{"formula": "trigonal GaMnNbC", "sg": "P3̄m1", "xc": "r²SCAN", "μ0M [T]": 0.55, "spin polarization of the density of states at the Fermi level [%]": -33}
{"formula": "CrFeIr6", "sg": "P-6m2", "xc": "r²SCAN", "μ0M [T]": 0.10, "spin polarization of the density of states at the Fermi level [%]": 28}
{"formula": "Sr2CoFeO6", "sg": "I4/mmm", "xc": "r2SCAN+U", "μ0M [T]": 0.72, "spin polarization of the density of states at the Fermi level [%]": 65, "experimental value": "SrFe0.5Co0.5O3 (alloy, Pm-3m): saturation moment per atom 0.6 μB"}
{"formula": "LiNpO2(AsO4)", "sg": "P-1", "xc": "r2SCAN+U", "μ0M [T]": 0.091}
{"formula": "monoclinic Cr₈FeMn₃O₁₆", "sg": "Cm", "xc": "r2SCAN+U", "μ0M [T]": 0.19}
{"formula": "Eu2As2O7", "sg": "P1", "xc": "r²SCAN", "μ0M [T]": 0.98, "spin polarization of the density of states at the Fermi level [%]": 100}
{"formula": "tetragonal Pd₉Nb₂Sc", "sg": "P4/mmm", "xc": "r²SCAN", "μ0M [T]": 0.073, "spin polarization of the density of states at the Fermi level [%]": 74}
{"formula": "rhombohedral Co₉Ta₂Sc", "sg": "R3̄m", "xc": "r²SCAN", "μ0M [T]": 1.06, "spin polarization of the density of states at the Fermi level [%]": -39}
{"formula": "orthorhombic IrMg₂O₄", "sg": "C222₁", "xc": "r²SCAN", "μ0M [T]": 0.00}
{"formula": "orthorhombic AgMgBa₂", "sg": "Amm2", "xc": "r²SCAN", "μ0M [T]": 0.009, "spin polarization of the density of states at the Fermi level [%]": -2}
{"formula": "orthorhombic Ga₃ZnY₄", "sg": "Pmm2", "xc": "r²SCAN", "μ0M [T]": 0.052, "spin polarization of the density of states at the Fermi level [%]": 23}
{"formula": "monoclinic AuPt₂La₆N", "sg": "P2₁/c", "xc": "r²SCAN", "μ0M [T]": 0.042, "spin polarization of the density of states at the Fermi level [%]": -5}